Computed values

| compound | symmetry | case | method | remark | result | experimental value |
|---|---|---|---|---|---|---|
| amorphous Sb36Te38Se26 | - | - | r2SCAN+rVV10 | a learned potential made the glass; this method failed its lab check; its conductivities tend to be low | thermal conductivity at room temperature from Allen-Feldman theory 0.166 W/m·K; thermal diffusivity at room temperature 0.137 mm²/s | - |
| K2AgRhCl6 | P-3m1 | - | r2SCAN+rVV10 | - | splitting of the top two valence bands 0.05 eV | - |
| ordered Sr$_{0.5}$Ca$_{0.5}$Mg$_{2}$AsP | Cmmm, orthorhombic | - | r2SCAN | doubtful: the cell and its end members may not have kept one structure | mixing energy relative to SrMg$_{2}$AsP and CaMg$_{2}$AsP in the Cmmm structure 1.677 meV/atom | - |
| nickel platinum germanide (Ni$_{8}$PtGe$_{2}$) | Immm, orthorhombic | - | r2SCAN | - | total spin magnetic moment with spin-orbit coupling 0.00 μB per formula unit | - |
| Sr$_{2}$CuFeO$_{3}$Se | P4/nmm, tetragonal | - | PBEsol+SOC | - | DOS within ~0.4 eV of E$_{F}$ 0.396 states/eV per atom; maximum spin magnetic moment on a single atom 3.502 μB; maximum absolute site-resolved orbital moment m$_{orb}$ 0.068 μB | ordered moment 4.07 μB (for Fe, 1.5 K, neutron powder diffraction) |
| Cr0.75Nb2.25B4 | Immm | random alloy | r2SCAN | - | E$_{form}$ -0.68 eV per atom | - |
| Mg$_{3}$La$_{3}$Zn$_{2}$Al intermetallic | P$\bar{6}$2m, hexagonal | - | r2SCAN | - | basal-plane ρ$_{e}$-ph at room temperature 152.9 μΩ-cm; phonon-limited electrical resistivity ρ$_{c}$ at room temperature 90.61 μΩ-cm; electron-phonon coupling strength λ 0.585; electronic MFP λ$_{e}$ (T = 300 K) 2.539 nm | - |
| MnB4 | Pnnm | (010) surface, ending in B over B and Mn | r2SCAN | - | isotropic surface stress f (tensile positive) 5.3 N/m | - |
| Cu9Fe9S16 | P-42m | (110) surface, ending in Cu2Fe2S4 over Cu2Fe2S4 and Cu3Fe3S4 and, on the other side, ending in Cu2Fe2S4 over Cu3Fe3S4 | r2SCAN | - | average surface energy 0.58 J/m2; directionally averaged mean tensile surface stress f 0.2 N/m | - |
| CuCdAlTe3 | Cm | at 300 K | r2SCAN+rVV10 | - | phonon frequency below which 50% of the heat is carried for a grain size of 100 nm 41 cm^-1; phonon frequency below which 90% of the heat is carried for a grain size of 100 nm 106 cm^-1 | - |
| Pd$_{4}$GaBi$_{5}$ intermetallic | C2/m, monoclinic | - | r2SCAN | - | average volume of palladium atoms by Bader partitioning 19.1 Å³; average volume of gallium atoms by Bader partitioning 13.9 Å³; average volume of bismuth atoms by Bader partitioning 29.8 Å³ | - |
| CdSnGeAsP | P1, triclinic | p-type transport | r2SCAN + spin-orbit coupling | The undoped crystal's own electrons and holes change the coefficient by 10 μV/K or more up to 10²⁰ per cm³ at 300 K, up to 10²⁰ at 600 K and up to 10²⁰ at 900 K, and the second set's often at heavier doping and lower temperature too. Those values, of which some even have their sign reversed, hang on the overlap, and on giving electrons and holes the same relaxation time. r2SCAN can close a real gap. HSE06 gives these bands a gap of 0.04 eV | Seebeck coefficient S at room temperature and doping concentration 1e+18 cm⁻³ -23 μV K⁻¹; Seebeck coefficient S at room temperature and doping concentration 1e+19 cm⁻³ -17 μV K⁻¹; Seebeck coefficient S at room temperature and doping concentration 1e+20 cm⁻³ 36 μV K⁻¹; Seebeck coefficient S at room temperature and doping concentration 1e+21 cm⁻³ 33 μV K⁻¹ | - |
| SrSbF$_{5}$ | Pbcm, orthorhombic | - | r2SCAN+rVV10 | - | rigidity modulus 22 GPa; Young's modulus 58 GPa | - |
| olivine Mn$_{2}$GeO$_{4}$ | - | calculated at 300 K | r2SCAN+U | - | median group velocity of heat-carrying phonons along the direction of highest thermal conductivity 2.5 km/s; median relaxation time of heat-carrying phonons along the highest-κ direction 9.2 ps | - |
| Cs2Te3 | Cmc21 | - | r2SCAN+rVV10 | - | formation energy relative to the convex hull 0.0 meV/atom; cohesive energy 2.74 eV per atom; mass density 4.83 g/cc; DFT+SOC formation energy -0.922 eV per atom | - |
| Ta$_{2}$NbMo intermetallic | Fm$\bar{3}$m, cubic | - | r2SCAN | - | nearest-neighbour Ta–Mo distance 2.82 angstrom; nearest-neighbour Ta–Nb distance 2.82 angstrom | - |
| Cu2Sb-type MnAlGe | P4/nmm, tetragonal | dilute limit of Sr doping | r2SCAN | it replaces Al; with a chemical potential of -0.34 eV for the replaced atom | solution energy referenced to the solute's elemental chemical potential 1.37 eV | - |
| lanthanum tin telluride (La$_{5}$Sn$_{2}$Te$_{2}$) | Cmce, orthorhombic | - | r2SCAN+rVV10 | - | lanthanum 5d density of states at the Fermi energy per eV per lanthanum atom 1.07; lanthanum 4f density of states at the Fermi energy per eV per lanthanum atom 0.087; tin 5s density of states at the Fermi energy per eV per tin atom 0.010; tin 5p density of states at the Fermi energy per eV per tin atom 0.16; tellurium 5s density of states at the Fermi energy per eV per tellurium atom 0.010; tellurium 5p density of states at the Fermi energy per eV per tellurium atom 0.062 | - |
| lithium vanadium oxide (LiVO$_{3}$) | R3c, rhombohedral | - | PBEsol | - | volume 9.4 Å³ per atom | - |
| AcSCl | F$\bar{4}$3m, cubic | - | r2SCAN+rVV10 | - | net magnetization 0.00 μB/atom | - |
| C8H4Cl2S8 | C2/m | - | r2SCAN+rVV10 | - | E$_{form}$ 0.11 eV per atom | - |
| ordered Cs$_{0.25}$Rb$_{0.25}$Na$_{0.5}$Cl | P2/m, monoclinic | - | r2SCAN+rVV10 | - | conduction-band density-of-states effective mass 0.43 m_e; conduction-band effective DOS at room temperature 7.1e+18 cm^-3; energy separation to the next conduction band 0.65 eV; effective hole mass 3.0 m_e; density of states effective mass of holes 4.9 m_e; effective valence band density of states (300 K) 2.7e+20 cm^-3 | - |
| manganese indium bromide (MnIn$_{3}$Br$_{5}$) | I4/mcm, tetragonal | - | r2SCAN+U+rVV10 | - | conduction-band density-of-states effective mass 1.2 m_e; conduction-band effective DOS at room temperature 3.4e+19 cm^-3; energy separation to the next conduction band of the same spin 0.58 eV; effective hole mass 0.62 m_e; density of states effective mass of holes 1.6 m_e; effective valence band density of states (300 K) 4.9e+19 cm^-3 | - |
| ordered BCl$_{1.5}$I$_{1.5}$ | P$\bar{6}$, hexagonal | P = 1.5 GPa | HSE06+D3 | without LO-TO splitting | highest Γ-point phonon frequency 948 cm^-1 | - |